First-principles data

Task: estimate the r²SCAN result for Nd1 Rh1 Sn3 (I4mm).
Answer: formation energy from the elements -0.61 eV atom⁻¹

Task: estimate the r²SCAN result for Cr1 O2 Rb1 (I$\bar{4}$2d).
Answer: total magnetic moment per atom 0.75 μB/atom

Task: estimate the GGA-PBE result for a freestanding sheet of Se2 Ti1.
Answer: mean density of states in a window of roughly ±0.2 eV centred on E$_{F}$ 0.306 states/eV per atom

Q: What does r²SCAN give for Ge1 O6 Sn1 Sr2 (I4/m)?
A: The formation energy from the elements is -2.46 eV atom⁻¹.

Task: estimate the r²SCAN result for Ag1 Cs6 K1 O2 (P$\bar{6}$m2).
Answer: density ρ 3.04 g/cm3, E$_{hull}$ (compound itself excluded from the hull) 78 meV per atom and crystal binding energy relative to isolated atoms 1.98 eV atom⁻¹

Q: What does r²SCAN+rVV10 with independent particles and r²SCAN+rVV10's gap, at long wavelengths give for tetragonal BiOI (P4/nmm)?
A: The long-wavelength birefringence in the independent-particle approximation is 0.248 and the static refractive index in the independent-particle approximation is 2.74.

Q: What does GGA-PBEsol give for N1 V1 (P$\bar{6}$2m)?
A: The intrinsic resistivity at 300 K is 18.7 μΩ·cm.
As measured, N1 V1 (cubic (A1), Fm-3m) has a resistivity of 86 μΩ cm.

Q: What does r²SCAN+U give for Cr1 O3 Sr2 (Immm)?
A: The density ρ is 5.13 g/cm3 and the E$_{hull}$ (compound itself excluded from the hull) is 10 meV per atom.

Task: estimate the r²SCAN result for CoPdNi2Ge2Si2 (Pmm2) (1 + 1 superlattice).
Answer: mean density of states in a window of roughly ±0.4 eV centred on E$_{F}$ 0.229 states/eV per atom

Q: What does r²SCAN+rVV10 give for Cs2Cd3GeAs4 (C222)?
A: The total magnetic moment per atom is 0.00 μB/atom.

Q: What does LDA give for In2 Nb1 S2 (R3m)?
A: The total magnetic moment per atom is 0.00 μB/atom.

Q: What does r²SCAN give for Li1 Mo1 N2 (R3m)?
A: The formation energy from the elements is -0.63 eV atom⁻¹.
In experiments on Li1 Mo1 N2 (R3), the formation enthalpy is -390 kJ/mol (high-temperature calorimetry).